formula; space group; case; lab value; method; remark; result
monoclinic PtTa2S6; C2/m, No. 12; -; -; r2SCAN+rVV10; -; volume 19.5 Å³/atom
orthorhombic BaSi2; Cmmm, No. 65; -; BaSi2 (P-3m1): volume 25.20 Å³/atom (diffraction); r²SCAN; -; volume 25.4 Å³/atom
fcc Ir; Fm-3m; +0.8% biaxial strain in the (111) plane; unstrained Ir (Fm-3m): volume 14.15 Å³/atom (diffraction); r2SCAN+D3(BJ); -; volume 14.2 Å³/atom
tetragonal C2ZnN2; I-42d, No. 122; pressurized to 12 GPa; -; HSE06+D3; -; computed band gap 5.93 eV
monoclinic Pu2NpLi3Te6; C2/m, No. 12; -; -; r2SCAN+rVV10; -; "electron density of states mass 12 m_e; effective density of conduction states at 300 K 1e+21 per cm³; distance to the next conduction band of its spin 0.00 eV; distance to the conduction bottom of the other spin 0.94 eV; hole mass 0.67 m_e; hole density of states mass 0.51 m_e"
C13H14Cl2N2Pb; P21/m; -; -; r2SCAN+rVV10; -; "electron mass (along b) 1.4 m_e; electron mass (at 13° from the normal to the ab plane) 2.8 m_e; electron mass (at 13° from a) 3.0 m_e"
triclinic CoP4O12; P-1, No. 2; -; -; HSE06; -; computed least direct gap 2.98 eV
MgAl28O42; P3; -; -; r²SCAN; -; volume 8.8 Å³/atom
monoclinic CrNaBr4; C2/m, No. 12; -; -; r2SCAN+U+rVV10; -; volume 26.8 Å³/atom
La6InSn2; P-62m; (10-10) surface, 15.0 Å film; -; PBEsol; -; density of states within about 0.2 eV of the Fermi level 1.540 states/eV per atom
trigonal Tl3As2F9; P-3m1, No. 164; -; -; r²SCAN; -; volume 19.0 Å³/atom
orthorhombic MgCu2O3; Pmmn, No. 59; -; -; r²SCAN; -; "highest mode slope 3.1 cm-1/GPa; highest mode Gruneisen parameter 0.53; least Gruneisen parameter of modes from 50 cm-1 -0.1; bulk modulus 101 GPa"
Pca21 Bi2MoO6(100) on Fd-3m MgAl2O4(110); -; -; -; r2SCAN+rVV10 with HSE06 band edges; -; "valence offset (film less substrate) 0.60 eV; conduction offset (film less substrate) -3.63 eV"
trigonal MgBr2 (0001) on top of trigonal La2O3 (0001), fit 2; -; -; -; r2SCAN+rVV10; -; "work of separation 0.236 J/m²; shortest distance across 3.24 Å; interface dipole -0.301 eV"
HfSiO4 covered by Sc3Tl; -; -; -; r²SCAN; "a learned potential made the glass; this method failed a lab check: effective work function on HfO₂"; effective work function 3.629 eV
C10H10N2S6; P-1; -; -; r2SCAN+rVV10; -; "mean Bader basin volume (C) 9.1 Å³; mean Bader basin volume (H) 6.5 Å³; mean Bader basin volume (N) 10.5 Å³; mean Bader basin volume (S) 26.7 Å³"